DFT results

Q: What does GGA-PBEsol give for ordered Mg0.5Zn0.5PbS2 (I-4, no. 82) (at 2 GPa)?
A: The average electron effective mass is 0.43 m₀.

Task: estimate the r²SCAN+rVV10 result for ordered ZrSiTe0.5Se0.5 (P4mm, no. 99).
Answer: density 6.02 g/cc, energy above the convex hull of competing phases 8 meV/atom, cohesive energy 5.52 eV atom⁻¹ and density of states at the Fermi level 0.12 per eV per atom

Task: estimate the r²SCAN result for AgSr4 (Pm-3m, no. 221).
Answer: average volume per atom 49.9 Å³/atom

Q: What does r²SCAN+rVV10 give for Sc4Sb2S9 (C2/m, no. 12)?
A: The magnetization M is 0.00 μB per atom.

Task: estimate the r²SCAN+rVV10 result for Y4GeSbTe2 (P2/m, no. 10).
Answer: plasma frequency 3.51 eV, Fermi velocity vF (rms) 7.32 ×10⁵ m/s, ρλ 29.5 ×10⁻¹⁶ Ω m², smallest principal plasma frequency 3.37 eV, ωp,max 3.64 eV and best-axis ρλ 28.3 ×10⁻¹⁶ Ω m²

Task: estimate the r²SCAN result for B in place of Si at the interface of TiSi(111) on Si(001) (1.12×10¹⁴ per cm²) (remark: an idealized interface; this method failed its lab check).
Answer: site energy when replacing silicon in the interior of TiSi, with the main interface site taken as zero 0.63 eV

Measurements on Ga2Se3 (phase not stated) find a cohesive energy of 3.37 eV per atom (heats of formation).
Task: estimate the r²SCAN result for monoclinic digallium triselenide.
Answer: formation energy relative to the convex hull 0.0 meV/atom, cohesive energy 3.36 eV atom⁻¹ and density 4.95 g/cc

Task: estimate the r²SCAN result for W3V2Ti2 (R-3m, no. 166).
Answer: electronic density of states N(EF) with SO coupling 0.91 per eV per atom and cohesive energy per atom with spin-orbit coupling (SOC) 5.94 eV atom⁻¹

Q: What does HSE give for AgPt2Mo (P4/mmm, no. 123) (remark: doubtful: it includes the strain energy of another functional's geometry)?
A: The formation energy from the elements is -0.24 eV atom⁻¹.

Q: What does r²SCAN give for CuLaF6 (R-3, no. 148)?
A: The max. atomic-sphere spin moment ms is 1.23 μB.

Experimentally, TaB2 (hexagonal, P6/mmm) has a formation enthalpy of -209.2 kJ/mol, or -0.7227 eV/atom (298 K).
Task: estimate the GGA-PBEsol result for tantalum diboride (Pmmn, no. 59).
Answer: formation energy from the elements -0.33 eV atom⁻¹

Q: What does r²SCAN with HSE06 band edges give for a beryllium atom occupying a boron lattice site in B2CS (I-42d, no. 122) (in the growth that favours it most)?
A: The E_f(q = 0, EF = E_VBM) is 2.95 eV and the E_f(q = -1, EF = E_VBM) is 3.02 eV.

Experimentally, Sb2Te3 (R-3m) has a volume of 31.97 Å³/atom (302 K, diffraction).
Q: What does optB86b-vdW give for rhombohedral antimony(III) telluride (R-3m, no. 166)?
A: The average volume per atom is 32.6 Å³/atom.

Task: estimate the DD-RSH-CAM result for an oxygen atom occupying a nitrogen lattice site in SiN2 (Pa-3, no. 205).
Answer: (+1/0) thermodynamic transition level above the valence band edge 2.09 eV, (+1/0) thermodynamic transition level below the conduction band edge 5.21 eV, (0/−1) thermodynamic transition level above the valence band edge 2.78 eV and (0/−1) thermodynamic transition level below the conduction band edge 4.52 eV

Task: estimate the r²SCAN result for Pd5Sr2P2 (P4/mmm, no. 123).
Answer: Sr-4d N(EF) per eV per Sr atom 0.25, Pd-4d N(EF) per eV per Pd atom 0.25 and P-3p N(EF) per eV per P atom 0.37

Q: What does r²SCAN+rVV10 with HSE06 band edges give for the Sr4P2O(001) (I4/mmm)/Ag3PS4(100) (Pmn2_1) heterojunction?
A: The ΔEv (film relative to the substrate) is 1.71 eV and the ΔEc (film relative to the substrate) is 1.32 eV.